| Formula | Symmetry | Case | Method | Atomic volume [Å3/atom] | observed |
|---|---|---|---|---|---|
| Cs3Ge2Br9 | P3m1 | - | r2SCAN+rVV10 | 33.4 | - |
| CsMnO4 | Pnma | - | r2SCAN meta-GGA | 19.1 | volume 19.32 Å³/atom (diffraction) |
| RuAgZn2 | P4/mmm | - | r2SCAN meta-GGA | 14.2 | - |
| Hf2Ta2CN3 | Cmmm | - | r2SCAN+SOC | 11.3 | - |
| RbTe2O6 | C2/m | - | r2SCAN meta-GGA | 15.0 | - |
| Al2TiN4H2 | R-3m | - | r2SCAN meta-GGA | 9.7 | - |
| HgP2 | P43212 | - | r2SCAN meta-GGA | 23.0 | - |
| Rb4LuSbCl12 | P4/mmm | - | r2SCAN+rVV10 | 28.4 | - |
| Cd2AsSe4F | Pnnm | - | r2SCAN+rVV10 | 24.3 | - |
| CaPd2SiP | I4mm | - | r2SCAN meta-GGA | 16.9 | - |
| Y6N5F | C2/m | +1% biaxial strain in the (001) plane | DFT (PBEsol) | 14.5 | - |
| HfMoZr4N6 | Pm | -1.2% uniaxial strain along [001] | r2SCAN meta-GGA | 11.6 | - |
| PtZnSn | Pnma | - | r2SCAN meta-GGA | 19.7 | - |
| BaRhAgSn2 | I-4m2 | - | r2SCAN meta-GGA | 25.7 | - |
| MgBeO2 | Pna2_1 | - | r2SCAN meta-GGA | 9.0 | - |
| MgCdZn2S4 | I-4m2 | - | r2SCAN meta-GGA | 17.7 | - |
| Sr2MgPBi | P4/mmm | - | DFT (PBEsol) | 31.9 | - |
| SrCuP | P6_3/mmc | - | DFT (PBEsol) | 20.1 | - |
| LaNiAs | I41md | - | MS-PBEl | 20.3 | - |
| Hf3ZrC2S2 | P-6m2 | P-6m2 order with 15% unlike pairs | r2SCAN meta-GGA | 15.0 | - |
| C18H26CuN4O8S2 | P-1 | - | r2SCAN+rVV10 | 8.9 | - |
| Y7Ni5In6Ge3 | P-6 | - | r2SCAN meta-GGA | 20.7 | - |
| Y3CBr5 | P-1 | - | r2SCAN+rVV10 | 27.5 | - |
| Ga2SiSe | I-42d | - | r2SCANh | 23.0 | - |